At the PBEsol level, tetragonal AlBP2 in P-4m2 shows a polycrystalline shear modulus in the Voigt-Reuss-Hill approximation of 74.60 GPa, an isotropic Young's modulus in the Voigt–Reuss–Hill (VRH) scheme of 184.2 GPa, a highest zone-center phonon frequency of the computed cell of 665.8 cm-1, a νH of 0.234, an isotropic aggregate VP of 9.032 km s⁻¹ and an aggregate shear-wave velocity VS of 5.319 km s⁻¹. According to PET-OMAD-S (machine-learned potential), TiN (titanium nitride) has a polycrystalline shear modulus in the Voigt-Reuss-Hill approximation of 166.3 GPa, an isotropic Young's modulus in the Voigt–Reuss–Hill (VRH) scheme of 417.1 GPa, an elastic stiffness constant C11 of 594.8 GPa, an elastic stiffness constant C12 of 126.8 GPa, an elastic stiffness constant C44 of 131.9 GPa and a highest zone-center phonon frequency of the computed cell of 575.6 cm-1. Experimentally, it has a shear modulus of 192 GPa (cubic), a Young's modulus of 450 GPa (298 K), a C11 of 625 GPa (cubic), a C12 of 165 GPa (cubic) and a C44 of 163 GPa (cubic). According to PET-OMAD-S (machine-learned potential), cubic Cu2ZnZr in Fm-3m has a polycrystalline shear modulus in the Voigt-Reuss-Hill approximation of 33.92 GPa, an isotropic Young's modulus in the Voigt–Reuss–Hill (VRH) scheme of 93.47 GPa, an elastic stiffness constant C11 of 154.1 GPa, an elastic stiffness constant C12 of 114.0 GPa, an elastic stiffness constant C44 of 48.18 GPa and a νH of 0.378. At the PET-OMAD-S (machine-learned potential) level, Rh (rhodium) (under an applied pressure of 15 GPa) shows a polycrystalline shear modulus in the Voigt-Reuss-Hill approximation of 216.1 GPa, an isotropic Young's modulus in the Voigt–Reuss–Hill (VRH) scheme of 546.0 GPa, an elastic stiffness constant C11 of 609.2 GPa, an elastic stiffness constant C12 of 272.0 GPa, an elastic stiffness constant C44 of 255.1 GPa and a νH of 0.263. Measurements on Rh (Fm-3m) at ambient pressure find a shear modulus of 154.2 GPa, a Young's modulus of 378 GPa, a C44 of 184.1 GPa (single crystal, 300 K) and a Poisson's ratio of 0.26 (polycrystal, 295 K). Measurements on Rh (fcc, Fm-3m) at ambient pressure find a C11 of 413 GPa (300 K) and a C12 of 194 GPa (300 K). At the PBEsol level, anti-Ruddlesden-Popper Ba4Bi2O shows a polycrystalline shear modulus in the Voigt-Reuss-Hill approximation of 20.52 GPa, an isotropic Young's modulus in the Voigt–Reuss–Hill (VRH) scheme of 51.79 GPa, an elastic stiffness constant C11 of 73.67 GPa, an elastic stiffness constant C12 of 19.44 GPa and an elastic stiffness constant C13 of 20.29 GPa. According to PET-OMat-S (machine-learned potential), monoclinic PtSi4Ta2W in Pm has a polycrystalline shear modulus in the Voigt-Reuss-Hill approximation of 46.29 GPa and an isotropic Young's modulus in the Voigt–Reuss–Hill (VRH) scheme of 128.7 GPa. At the PET-OMat-S (machine-learned potential) level, InSb (indium antimonide) shows a polycrystalline shear modulus in the Voigt-Reuss-Hill approximation of 16.37 GPa, an isotropic Young's modulus in the Voigt–Reuss–Hill (VRH) scheme of 42.87 GPa, an elastic stiffness constant C11 of 50.13 GPa, an elastic stiffness constant C12 of 31.20 GPa, an elastic stiffness constant C44 of 23.61 GPa and a νH of 0.309. Experiment gives it a shear modulus of 22.1 GPa (isotropic average of measured elastic constants), a Young's modulus of 61.9 GPa (zincblende, isotropic polycrystal average), a C11 of 66.69 GPa (300 K, ultrasound), a C12 of 36.5 GPa (single crystal, 298 K, adiabatic), a C44 of 30.2 GPa (single crystal, 300 K) and a Poisson's ratio of 0.298 (isotropic average of measured elastic constants). According to r2SCAN, rhombohedral BaGeF6 (barium hexafluorogermanate) in R-3m has a polycrystalline shear modulus in the Voigt-Reuss-Hill approximation of 28.56 GPa, an isotropic Young's modulus in the Voigt–Reuss–Hill (VRH) scheme of 74.15 GPa, an elastic stiffness constant C11 of 107.9 GPa, an elastic stiffness constant C12 of 43.81 GPa and an elastic stiffness constant C13 of 29.31 GPa.